MACE-MPA-0 (machine-learned potential) run on orthorhombic Ga2 Mg1 O4 (Cmcm) finished: lowest zone-center optical phonon frequency (negative if imaginary) = 30.05 cm⁻¹
r²SCAN+U run on monoclinic O5 Sc1 Ti2 (Cc) finished: cell volume per atom = 11.3 Å^3/atom
r²SCAN run on tetragonal Hf1 Rh2 Si2 (I4/mmm) finished: average Bader volume of Hf = 14.1 Å^3, average Bader volume of Rh = 17.7 Å^3, average Bader volume of Si = 12.8 Å^3
r²SCAN+rVV10 run on monoclinic As1 Mg1 S3 (C2/m), at 600 K finished: third-order force as a percentage of the second-order force for classical thermal displacements = 24, four-phonon percentage of the total scattering rate of heat-carrying phonons = 11, 100 × κC/(κP + κC) = 8
OFR2 run on Zr2V3Cr (R-3m) finished: computed energy gap = 0.00 eV
HSE run on Ca3Ga2Si3O12 garnet finished: computed energy gap = 6.44 eV
r²SCAN+U run on rhombohedral Co1 F6 Ir1 (R-3) finished: elastic tensor component C11 = 62.8 GPa, elastic tensor component C12 = 8.0 GPa, elastic tensor component C13 = 35.1 GPa, elastic tensor component C33 = 81.9 GPa, elastic tensor component C44 = 43.8 GPa, elastic tensor component C14 = -20.3 GPa
r²SCAN run on tetragonal Ag1 Cd1 F6 Rb2 (I4/mmm) finished: effective hole mass parallel to the ab plane = 1.8 m0, hole mass parallel to the c-axis = 0.75 m0
GGA-PBEsol run on rhombohedral Au1 C1 Nb2 (R-3m), +1.5% biaxial strain in the (10-10) plane finished: electronic DOS in a window of about ±0.2 eV centered on the Fermi energy = 0.491 states/eV per atom, Fermi-surface average of vF = 4.808 10⁵ m/s, strain energy per atom = 7.182 meV/atom, average of the two in-plane principal stresses (tension taken as positive) = 5.307 GPa
r²SCAN run on tetragonal Cu1 Rh2 Sb1 (I4/mmm), 121Sb Mössbauer spectroscopy finished: isomer shift (IS) at the Sb site relative to InSb = 3.38 mm/s, nuclear quadrupole coupling constant of antimony = 2.60 mm/s, main component Vzz of the EFG tensor at Sb = -5.93 ×10²¹ V/m², (Vxx − Vyy)/Vzz at the Sb site = 0.00
r²SCAN run on monoclinic Cd3 Cu2 Y4 (P2/m) finished: net spin moment = 0.00 Bohr magnetons per atom
DD-RSH-CAM with spin-orbit coupling run on Ag2WO4 (Pnn2), on the HSE06 structure finished: computed direct band gap = 4.39 eV [lab value: optical gap = 3.22 eV (at an unstated temperature, on a commercial sample)]
r²SCAN run on tetragonal In1 Mg2 Nb1 Rh4 (P4/mmm) finished: imaginary part of the interband dielectric function at 0.5 eV = 42, imaginary part of the interband dielectric function at 0.75 eV = 31, imaginary part of the interband dielectric function at 1 eV = 29, imaginary part of the interband dielectric function at 1.25 eV = 25, imaginary part of the interband dielectric function at 1.5 eV = 22, imaginary part of the interband dielectric function at 2 eV = 25
r²SCAN+rVV10 run on orthorhombic Al1 Cs2 Na1 Sb2 (Ibam) finished: absolute value of eQV_zz/h at the sodium nucleus = 2.45 MHz, highest ν_NQR(Na) = 1.23 MHz, main component Vzz of the EFG tensor at Al = 0.131 ×10²¹ V/m², (Vxx − Vyy)/Vzz at the Al site = 0.10, absolute value of eQV_zz/h at the aluminum nucleus = 0.464 MHz, highest ν_NQR(Al) = 0.139 MHz
r²SCAN+rVV10 run on monoclinic As1 F1 O1 (P2_1) finished: energy above the convex hull = 10 meV/atom, cohesion energy = 4.00 eV per atom, theoretical density = 3.81 g/cc
r²SCAN+rVV10 run on monoclinic Ag1 Se3 Te1 (C2/m) finished: average Bader charge of Ag = 0.34 e, average Bader charge of Te = 0.59 e, average Bader charge of Se = -0.31 e